Simulation summary

With an independent-particle absorption spectrum (r2SCAN, shifted to HSE06's gap), we obtain for trigonal Al$_5$Nb$_3$O$_{12}$ (P-3c1, No. 165) (gap: HSE06, wavelength: 589, thickness: 500) a theoretical energy of the absorption threshold above the fundamental gap of 0.10 eV, a refractive index at 589 nm of 2.59 and a 589 nm birefringence of 0.839. Calculations on orthorhombic LaScO3 (Pnma) with an independent-particle absorption spectrum (r2SCAN, shifted to HSE06's gap) yield a theoretical energy of the absorption threshold above the fundamental gap of 0.18 eV, a 589 nm birefringence of 0.037 and a refractive index at 589 nm of 2.08. In the lab, LaScO3 (Pnma) shows a refractive index of 2.15 (film, ellipsometry at 400 nm).